Computed values

CuAu-ordered GaAs0.5P0.5 / r2SCAN meta-GGA / volume: 21 Å³ per atom
PdPtAsI (space group R3m), sheet, 3 layers / PBE+D3(BJ) / cleavage energy: 0.8 J/m²
MoSeTe (space group P3m1), sheet, 4 layers / DFT-LDA / cleavage energy: 0.3 J/m²
triclinic Ag6Cs12F19 (space group P1) / r2SCAN meta-GGA / density: 5.05 g/cm³ / energy above competing phases: 24 meV/atom / cohesive energy: 3.43 eV/atom
trigonal BaMg2Sb2 (space group P-3m1) / DFT (PBEsol) / lowest optical phonon at the zone centre (negative if imaginary): 69.97 cm⁻¹ / mean lattice thermal conductivity at 300 K: 6.333 W/(m K) / lattice thermal conductivity across the c axis at 300 K: 6.512 W/(m K) / lattice thermal conductivity along the c axis at 300 K: 5.976 W/(m K) / mean lattice thermal conductivity at 300 K with a single isotope of each element: 6.453 W/(m K)
orthorhombic AlPS4 (space group P222) / r2SCAN+D4 / volume: 26 Å³ per atom; vs expt.: volume = 23.99 Å³/atom (diffraction)
KBaInSb2 (space group Ima2) / HSE06 hybrid DFT / computed least direct gap: 1.27 eV / density: 4.55 g/cm³ / energy above competing phases: 8 meV/atom
cubic ZrO2 (space group Fm-3m), at 4 GPa / DFT (PBE) / volume: 11 Å³ per atom; vs expt.: ZrO2 (Fm-3m) at ambient pressure: volume = 11.34 Å³/atom (diffraction)
rock-salt ClCs (space group Fm-3m) / GW (G0W0@PBEsol) / computed band gap: 7.5 eV; vs expt.: ClCs (Pm-3m): band gap = 8.3 eV
RbBi2BrF6 (space group P-3m1) / r2SCAN+rVV10 / density: 6.63 g/cm³ / energy above competing phases: 26 meV/atom / cohesive energy: 3.79 eV/atom
cubic GdPbPt6 (space group Fm-3m) / r2SCAN meta-GGA / computed band gap: 0.0 eV
anatase-type O2Sn / rigid-ion Morse (force field) / energy relative to the rutile structure: 98.98 meV/atom
Cd7In2Te10 (space group C2) / r2SCAN+rVV10 / density: 5.74 g/cm³ / energy above competing phases: 7 meV/atom / cohesive energy: 2.58 eV/atom
trigonal Cl2OSc2 (space group P-3m1) / r2SCAN+rVV10 / plasmonic quality −ε1/ε2 at 633 nm: 0.00 / reflectance at 633 nm: 56 %
tetragonal CLaPt (space group P4/mmm) / r2SCAN meta-GGA / density: 9.78 g/cm³ / energy above competing phases: 221 meV/atom / cohesive energy: 6.37 eV/atom / states at Fermi level: 0.41 per eV per atom
BeCr2S4 (space group Pnma) / r2SCAN meta-GGA / largest atomic moment: 2.79 μB / magnetisation: 0.60 T / lead of parallel spins over the best other order: 11 meV per magnetic atom
zinc-blende CdS (space group F-43m), +0.75% (110) biaxial strain / DFT-LDA / volume: 24 Å³ per atom; vs expt.: unstrained CdS (F-43m): volume = 24.81 Å³/atom (diffraction)
cubic F2Sr (space group Fm-3m), under 6 GPa pressure / GW (G0W0@PBE) / computed smallest direct gap: 10.70 eV
NaInO2 (space group R-3m) / PBE+U (remark: doubtful) / hole mass (harmonic mean over directions): 2.518 m_e
tetragonal NiSc2 (space group I4/mcm) / r2SCAN meta-GGA / largest atomic moment: 0.25 μB / magnetisation: 0.21 T / size of the spin polarisation at Fermi level: 40 % / lead of parallel spins over the best other order: 13 meV per magnetic atom
orthorhombic OV (space group Pmmn), double counting: following, kelvin: 600 / PBEsol+DMFT at 600 K / magnetic ions' share of the states at the poorer edge of the gap by DMFT, taken as 0 if there is no gap or a wide band sets it: 92 %
β-BrHfN, freestanding sheet, 1 layer thick / PBE+D3(BJ) / mean distance to the nearest neighbour: 2.372 Å / height between the outermost atoms: 6.548 Å / lattice constant a: 3.600 Å
trigonal Ba3CdSn2 (space group P-3m1) / r2SCAN meta-GGA / density: 5.54 g/cm³ / energy above competing phases: 110 meV/atom / cohesive energy: 2.89 eV/atom / states at Fermi level: 0.47 per eV per atom
orthorhombic MnPTa (space group Pnma), double counting: fixed, kelvin: 600 / PBEsol+DMFT at 600 K with a fixed double counting / magnetic ions' share of the states at the poorer edge of the gap by DMFT, taken as 0 if there is no gap or a wide band sets it: 0.0 %